Pr₄Te₃Se [R3̄m] was studied in r2SCAN, where its bulk modulus equals 63 GPa. BeZn3S4 [I-42m] was studied in MACE-MPA-0 (machine-learned potential), where its shear modulus (Hill average) equals 38.70 GPa, its Young's modulus (Hill average) equals 99.42 GPa, its elastic constant C11 equals 108.5 GPa, its elastic constant C12 equals 61.03 GPa, its elastic constant C13 equals 61.60 GPa and its elastic constant C33 equals 106.6 GPa. hexagonal perovskite Ba₅Nb₄O₁₅ was studied in rev-vdW-DF2, where its formation energy equals -3.14 eV per atom. Within HSE06, TaNb₃B₂C₂ [Cm] is found to have a density of states within about 0.4 eV of the Fermi level of 0.297 states/eV per atom and a highest zone-centre vibration of the computed cell of 667.0 cm⁻¹. Within HSE06, GeCu₂O₄ [Fddd] (+1% biaxial strain in the (110) plane) is found to have a computed band gap of 3.20 eV. a tetragonal LaOF (001)/cubic RuSe₂ (100) junction was studied in r²SCAN+rVV10 with HSE06 band edges, where its valence offset (film less substrate) equals -2.08 eV and its conduction offset (film less substrate) equals 3.09 eV. SrAl₂SiO₃N₂ [P2₁2₁2₁] was studied in HSE06, where its computed least direct gap equals 5.29 eV and its computed band gap with spin-orbit coupling equals 5.29 eV. Within PBEsol, V₂CuGa [P2₁/m] is found to have a density of states within about 0.4 eV of the Fermi level of 0.685 states/eV per atom, a shear modulus (Hill average) of 62.33 GPa, a Young's modulus (Hill average) of 165.8 GPa, a Poisson's ratio (Hill average) of 0.330, a longitudinal speed of sound in a polycrystal of 5.712 km/s and a transverse speed of sound in a polycrystal of 2.877 km/s. Within r2SCAN, ZrNi2Ga on AlAs(110) is found to have an interface energy of 0.49 J/m². rock-salt InAs [Fm-3m] (-4.5% uniaxial strain along [110]) was studied in PET-MAD-S 1.6 (machine-learned potential) (remark: without LO-TO splitting), where its highest zone-center phonon equals 132 cm⁻¹. Experimentally, unstrained InAs (zinc blende, F-43m) has a highest zone-centre phonon of 218.7 cm⁻¹ (300 K, micro-Raman backscattering). zircon-type ytterbium phosphate was studied in r2SCAN, where its log moment slope with log volume equals 0.02 and its hydrostatic bulk modulus equals 151 GPa. Measurements on it find a bulk modulus of 150 GPa (powder, high-pressure X-ray diffraction). Within vdW-DF-cx, CrCo₃ [Pmmn] (remark: doubtful: it includes the strain energy of another functional's geometry) is found to have a formation energy of -0.05 eV per atom.